Calculated properties

wurtzite magnesium telluride (#186)
functional: HSE
theoretical E_gap: 3.36 eV
lab value: band gap = 3.49 eV (β, wurtzite, direct)

GaCuU (#194)
functional: r²SCAN
theoretical E_gap: 0.00 eV

RbLi2B3H12 (#180)
functional: r²SCAN
theoretical E_gap: 6.93 eV

BiTeI (bismuth telluroiodide) (#156), based on the r²SCAN-rVV10 crystal structure
functional: LAK
theoretical E_gap: 1.60 eV
lab value: optical gap = 0.39 eV (295 K, absorption)

SrCaCo4C4 (I422)
functional: PBEsol+DMFT
theoretical E_gap: 0.00 eV

Cu3O4 (P21/c)
functional: r2SCAN+U+rVV10
theoretical E_gap: 0.30 eV

Au2LaO4 (#15)
functional: HSE
theoretical E_gap: 1.87 eV

Bi3NaSe5 (#12)
functional: HSE
theoretical E_gap: 1.35 eV

CsCl-type calcium telluride, pressurized to 1.5 GPa
functional: QSGW
theoretical E_gap: 0.76 eV
lab value: CaTe (Fm-3m) at ambient pressure: optical gap = 4.1 eV

ZnCu6Pt (#123)
functional: TPSS
theoretical E_gap: 0.00 eV

Ti3O3N2 (#63)
functional: r2SCAN+rVV10
theoretical E_gap: 1.86 eV

CdCl2 (R-3m), on the r2SCAN+rVV10 structure
functional: HSE06 with spin-orbit coupling
theoretical E_gap: 4.90 eV
lab value: band gap = 6.4 eV (single crystal, near-normal-incidence reflectance)

hexagonal plutonium trihydride (#194)
functional: r²SCAN
theoretical E_gap: 0.17 eV

CsKH4N2 (Pm)
functional: r²SCAN
theoretical E_gap: 2.34 eV

RhAlO4 (#109)
functional: HSE
theoretical E_gap: 0.86 eV

CaPtGa (Pnma)
functional: r²SCAN
theoretical E_gap: 0.00 eV